Simulation summary

With HSE06, we obtain for PbVF<sub>5</sub> in I4/m, No. 87 a largest magnitude of the magnetisation integrated over one V-centred atomic sphere of 1.52 μ_B.

Calculations on Cs<sub>2</sub>SrMg<sub>2</sub>S<sub>4</sub> in C2/m, No. 12 (-0.8% isotropic strain within the (001) plane) with PBEsol yield a lowest zone-center optical phonon frequency (negative if imaginary) of 40.01 cm^-1.

Calculations on In<sub>6</sub>Se<sub>7</sub> in P2<sub>1</sub>/m, No. 11 with r2SCAN+rVV10 yield a shear modulus μ of 21.5 GPa, a modulus of elasticity in tension of 55.2 GPa, a Poisson's ratio ν of 0.28, a crystal density of 6.16 g/cc, a K of 41.8 GPa and a universal anisotropy index (5G_V/G<sub>R</sub> + K<sub>V</sub>/K<sub>R</sub> − 6) of 0.29.

With r²SCAN, we obtain for PuZn<sub>2</sub> in Fd-3m, No. 227 a C<sub>11</sub> of 136 GPa, a C<sub>12</sub> of 36.7 GPa and a C<sub>44</sub> of 36.1 GPa.

With r²SCAN, we obtain for Hf<sub>4</sub>CuC<sub>2</sub> in Cmcm, No. 63 a V/N of 15.3 Å3/atom.

Calculations on K<sub>2</sub>MoO<sub>3</sub>(SeO<sub>3</sub>) in P2<sub>1</sub>/c, No. 14 with r²SCAN yield a V/N of 16.4 Å3/atom. In the lab, it shows a volume of 16.50 Å³/atom (diffraction).

Calculations on an interstitial H atom complexed with an interstitial H atom in alpha-CaF<sub>2</sub> with r²SCAN yield a (+2/0) transition level above the valence band of 2.70 eV and a (0/-2) transition level above the valence band of 6.87 eV.

With PET-OMAD-S (machine-learned potential), we obtain for TaHfWMo in F-43m, No. 216 a bulk modulus K of 187 GPa.

With r2SCAN + spin-orbit coupling, we obtain for holes in Ti3Pd4Sb4 in I-42m (remark: The undoped crystal's own electrons and holes change the coefficient by 10 μV/K or more up to 10¹⁸ per cm³ at 600 K and up to 10¹⁹ at 900 K, and the second set's often at heavier doping and lower temperature too. Those values hang on the gap, and on giving electrons and holes the same relaxation time) a S (900 K, doping 1e+18 cm⁻³) of 124 μV K⁻¹, a S (900 K, doping 1e+19 cm⁻³) of 324 μV K⁻¹, a S (900 K, doping 1e+20 cm⁻³) of 380 μV K⁻¹ and a S (900 K, doping 1e+21 cm⁻³) of 196 μV K⁻¹.

With r²SCAN, we obtain for RbZn<sub>2</sub>In<sub>2</sub>F<sub>7</sub> in R32, No. 155 a calculated band gap E<sub>g</sub> of 1.76 eV.

Calculations on rock salt MnTe with r²SCAN yield an AFM ordering temperature (T<sub>N</sub>) of 76 K, a molecular-field ordering temperature of 124 K, a Curie-Weiss temperature θ<sub>CW</sub> of -293 K, a bandwidth of the spin-wave dispersion of 15 meV and a largest spin-wave velocity of 9.6 km s⁻¹. As measured, MnTe (P63/mmc) has a Néel temperature of 310 K (susceptibility maximum). As measured, MnTe (hexagonal, P63/mmc) has a Curie-Weiss temperature of -690 K (polycrystal, magnetic susceptibility).

Calculations on Zr<sub>4</sub>CSe<sub>5</sub> in C2/m, No. 12 with r²SCAN yield an EFG V<sub>zz</sub> (C) of -0.73 ×10²¹ V/m² and an asymmetry parameter η of the C EFG tensor of 0.19.

Calculations on the NiSi<sub>2</sub>P<sub>3</sub>(010) surface in Imm2, No. 44 (spin-restricted) with r²SCAN yield a γ<sub>surf</sub> of 0.99 J/m².

Calculations on La<sub>2</sub>Fe<sub>3</sub>Ni in R-3m, No. 166 with r²SCAN yield a ρλ along the worst axis of 35.6 ×10⁻¹⁶ Ω m².

With r²SCAN, we obtain for Ru<sub>3</sub>Ni<sub>2</sub>Al<sub>5</sub> in P2/m, No. 10 an optical reflectivity at a wavelength of 589 nm of 51.37 %, an index of refraction at 589 nm of 2.755, an imaginary refractive index (589 nm) of 2.926, an index of refraction at 193 nm of 2.522 and an imaginary refractive index (193 nm) of 1.754.

With HSE06, we obtain for the C<sub>5</sub>H<sub>10</sub>N<sub>7</sub>NaO<sub>2</sub>(010) surface in P-1, No. 2 (terminated by H over O, from the bulk band edges) a CBM depth below vacuum of 1.19 eV.

Calculations on the CsPb<sub>2</sub>Cl<sub>5</sub>(100) surface in Immm, No. 71 (10.8 Å thin film) with PBEsol yield a calculated band gap E<sub>g</sub> of 3.09 eV. Experimentally, bulk CsPb2Cl5 (I4/mcm) has an optical gap of 4.46 eV (powder, diffuse reflectance onset).

Calculations on K2HgSnTe4 in I-42m (on the lattice of Rb2HgSnTe4) with PET-OMAD-S (machine-learned potential) yield a lowest zone-center optical phonon frequency (negative if imaginary) of 25.61 cm^-1.

Calculations on LaMnIrSi<sub>2</sub> in I-4m2, No. 119 with r²SCAN (remark: metallic, and in good metals electrons carry most of the heat) yield a bulk modulus divided by modulus of rigidity of 1.53, a longitudinal acoustic velocity of 5.38 km s⁻¹, a transverse speed of sound of 3.18 km s⁻¹, an average acoustic velocity of 3.52 km s⁻¹, a Debye temp. of 402 K and a minimum lattice thermal conductivity of 0.96 W m-1 K-1.

Calculations on Si incorporated on the Sc sublattice complexed with Zr incorporated on the Sc sublattice in bixbyite Sc<sub>2</sub>O<sub>3</sub> with HSE06 yield a (+2/+1) double donor level above the valence band of 4.75 eV, a (+2/+1) double donor level below the conduction band of 0.94 eV, a (+1/0) donor level above the valence band of 4.77 eV, a (+1/0) donor level below the conduction band of 0.93 eV, a (0/-1) acceptor level above the valence band of 5.34 eV and a (0/-1) acceptor level below the conduction band of 0.35 eV.

Calculations on SbBr<sub>3</sub> in P-1, No. 2 with r2SCAN+D3(BJ) yield a lowest zone-center optical phonon frequency (negative if imaginary) of 39.66 cm^-1.

Calculations on NbMoRhAl in P4mm with r²SCAN yield an enthalpy of formation of -0.40 eV atom⁻¹.

With r²SCAN, we obtain for a neutral Ge vacancy (site 6 of 8) in SnGe8Si3 in Cm (24-atom cell) (remark: doubtful: a label or description may not fit the structure that was computed) an average outward movement of the atoms coordinating the defect site of -0.580 Å.

Calculations on Fe<sub>3</sub>Sn<sub>7</sub> in Im-3m, No. 229 with r²SCAN yield a shear modulus μ of 26.6 GPa, a modulus of elasticity in tension of 69.3 GPa, a Poisson's ratio ν of 0.30, a crystal density of 7.90 g/cc, a K of 58.9 GPa and a universal anisotropy index (5G_V/G<sub>R</sub> + K<sub>V</sub>/K<sub>R</sub> − 6) of 1.3.

With r²SCAN, we obtain for Y2Hf3Zn2 in R3m a volume-normalized absorption cross section of a small nanosphere in water (400–700 nm) of 13 μm²/μm³ and a volume-normalized absorption cross section of a small nanosphere in water (700–1350 nm) of 4.9 μm²/μm³.

With r²SCAN, we obtain for ordered Ca<sub>2</sub>Mg<sub>0.5</sub>Zn<sub>2.5</sub> in P4/mmm, No. 123 an energy width ΔE of the hyperbolic window of 0.00 eV and a ⟨ε<sub>2</sub>^inter⟩ (800–2500 nm) of 19.

Calculations on the Ge/Si<sub>0.6875</sub>Ge<sub>0.1875</sub>Sn<sub>0.125</sub> interface, strained to Si<sub>0.1875</sub>Ge<sub>0.8125</sub> (001) with HSE06 + spin-orbit coupling yield a barrier height for electrons going from Ge to Si<sub>0.6875</sub>Ge<sub>0.1875</sub>Sn<sub>0.125</sub> of -0.297 eV, a barrier height for holes going from Ge to Si<sub>0.6875</sub>Ge<sub>0.1875</sub>Sn<sub>0.125</sub> of 0.395 eV, a calculated energy gap of Ge of 0.710 eV and a calculated energy gap of Si<sub>0.6875</sub>Ge<sub>0.1875</sub>Sn<sub>0.125</sub> of 0.808 eV.

With r²SCAN, we obtain for Na<sub>2</sub>MnCr<sub>2</sub>Se<sub>6</sub> in C2/m, No. 12 an effective hole mass parallel to b of 1.1 m₀, a hole mass along the a-axis of 1.1 m₀ and a m<sub>h</sub>* (⊥ ab plane) of 18 m₀.

With r2SCAN+SOC, we obtain for ZrMo3Ge2 in I4mm (remark: doubtful: it includes the strain energy of another functional's geometry) an enthalpy of formation of -0.23 eV atom⁻¹.

With r²SCAN, we obtain for SrHgO<sub>2</sub> in R-3m, No. 166 (at T = 600 K) a third- to second-order force ratio F<sub>3</sub>/F<sub>2</sub> in percent at classical thermal displacements of 28, a percent 4-phonon contribution to τ⁻¹ of heat-carrying phonons of 15 and a 100 × κ<sub>C</sub>/(κ<sub>P</sub> + κ<sub>C</sub>) of 3.

Calculations on an O self-interstitial in Na<sub>2</sub>Ta<sub>4</sub>O<sub>11</sub> in R-3c, No. 167 with r2SCAN with HSE06 band edges (remark: further charges may be stable) yield a ZPL for capture of a valence-band hole (initial charge state -1) of 2.72 eV.

With r²SCAN, we obtain for CaAg3Zn8 in P3m1 a density of states at the Fermi level of 0.24 per eV per atom.